DFT results

1. SnRu2Sc3 (P4/mmm, No. 123): DFT-r2SCAN unscreened plasma energy of free electrons 4.50 eV, least unscreened plasma energy over polarisations 3.83 eV, lowest plasmon 13.74 eV, plasmonic quality −ε1/ε2 at 633 nm 0.07, sunlight absorbed by an opaque piece 44 %, daylight through a 10 nm film 26 %
2. InZn2Ba2 (Cmmm, No. 65): DFT-r2SCAN interband ε2 (0.5 eV) 56, interband ε2 (0.75 eV) 44, interband ε2 (1 eV) 27, interband ε2 (1.25 eV) 20, interband ε2 (1.5 eV) 19, interband ε2 (2 eV) 13
3. MnMg4Te4Se(110) surface (I-4, No. 82), terminated by a half layer of Mn, with Te beneath: r2SCAN+rVV10 theoretical gap at face 1.13 eV
4. NiFeHfSc (P4mm, No. 99): DFT-r2SCAN mean Bader charge (Sc) 1.45 e, mean Bader charge (Hf) 1.31 e, mean Bader charge (Fe) -1.36 e, mean Bader charge (Ni) -1.40 e
5. rhombohedral perovskite NiPrO3: r2SCAN+U (remark: 4f levels left out) net moment without 4f moments 1 μB per formula unit, magnetisation without 4f moments 0.21 T, spin polarisation at Fermi level percent without 4f moments 100
6. Al2CO (Pna21): DFT-r2SCAN magnetic moment 0.0 μB per atom
7. TaYN2O (P4mm, No. 99): BEEF-vdW theoretical band gap 1.5 eV; vs experiment: TaYN2O (alloy, Pnma): band gap = 2.1 eV (diffuse reflectance)
8. TlBrF (Pm, No. 6): r2SCAN+rVV10 electrons per atom (filled shells, Tl 6s) 1.4, band centre from the valence band top (filled shells, Tl 6s) -3.71 eV, electrons per atom (filled shells, Tl 6p) 0.6, band centre from the valence band top (filled shells, Tl 6p) -2.92 eV, electrons per atom (filled shells, Br 4p) 5.2, band centre from the valence band top (filled shells, Br 4p) -1.54 eV